Simulation summary

In the lab, BN (F-43m) shows a volume of 5.91 Å³/atom (diffraction). zinc-blende boron nitride was studied in r2SCANh, where its volume equals 5.8 Å³ per atom.
Within DFT-r2SCAN, V2ReRu9 (R3m) is found to have a volume of 13.6 Å³ per atom.
Measurements on ScAg (Pm-3m) find a volume of 19.86 Å³/atom (diffraction). Within DFT (LDA), B2 ScAg (Pm-3m) is found to have a volume of 18.5 Å³ per atom.
Within r2SCAN+D4, Lu2(CN2)Br4 (C2/m) is found to have a volume of 25.5 Å³ per atom.
Measurements on Tl2Hg2PdCl8 (C2/m) find a volume of 27.05 Å³/atom (diffraction). Tl2Hg2PdCl8 (C2/m) was studied in r2SCAN+rVV10, where its volume equals 26.1 Å³ per atom.
When NaCuO2 (C2/m) is measured, the volume is 11.44 Å³/atom (diffraction). Within DFT-r2SCAN, sodium cuprate(III) (Pnma) is found to have a volume of 11.2 Å³ per atom.
Within DFT-r2SCAN, Ca3Al2Si6 (P-3m1) is found to have a volume of 21.2 Å³ per atom.
Within r2SCAN+U, Sr2CrRuO6 (Cmc2_1) is found to have a volume of 12.4 Å³ per atom.
In the lab, unstrained ZnS (F-43m) shows a volume of 20.51 Å³/atom (diffraction). zinc-blende ZnS (F-43m) (+1.6% biaxial strain in the (001) plane) was studied in Stillinger-Weber (force field), where its volume equals 20.0 Å³ per atom.
In2Sn (Fm-3m) was studied in r2SCAN+D3(BJ)-ATM, where its volume equals 30.3 Å³ per atom.
Within r2SCAN+rVV10, LaBiTe3 (C2/m) is found to have a volume of 37.7 Å³ per atom.
Within DFT-r2SCAN, ZrAsTe (Immm) is found to have a volume of 24.1 Å³ per atom.
As measured, TiRu (Pm-3m) at ambient pressure has a volume of 14.42 Å³/atom (diffraction). B2 TiRu (Pm-3m) (pressurized to 3 GPa) was studied in DFT-PBE, where its volume equals 14.4 Å³ per atom.
Within PET-OMat-S (machine-learned potential), In3BN4 (R-3m) is found to have a volume of 11.2 Å³ per atom.
Measurements on CoSi2 (Fm-3m) find a volume of 12.87 Å³/atom (diffraction). fluorite-type cobalt disilicide (Fm-3m) was studied in AM05, where its volume equals 12.4 Å³ per atom.
Cu3Al2GaO6 (C2/m) was studied in DFT (LDA), where its volume equals 9.9 Å³ per atom.
Experimentally, InP (F-43m) at ambient pressure has a volume of 25.03 Å³/atom (diffraction). Within PBEsol+SOC, zinc-blende indium(III) phosphide (pressurized to 1 GPa) is found to have a volume of 25.0 Å³ per atom.
ScW3Re2B4 (P4_2/mmc) was studied in DFT-r2SCAN, where its volume equals 11.5 Å³ per atom.
CoInO3 (R3c) was studied in r2SCAN+U, where its volume equals 10.3 Å³ per atom.
ordered Zn0.25Cd0.75O (Pm-3m) was studied in PET-OMAD-S (machine-learned potential), where its volume equals 12.3 Å³ per atom.
Within DFT-r2SCAN, Ni(CN)2 (Fmm2) is found to have a volume of 16.3 Å³ per atom.
Within DFT-r2SCAN, SrPb2As2 (P-3m1) is found to have a volume of 31.7 Å³ per atom.
Ta3VTe2 (P4mm) (no spin) was studied in r2SCAN+rVV10, where its volume equals 20.8 Å³ per atom.
Within DFT-r2SCAN, Yb2GaGe2 (P4/mbm) is found to have a volume of 21.1 Å³ per atom.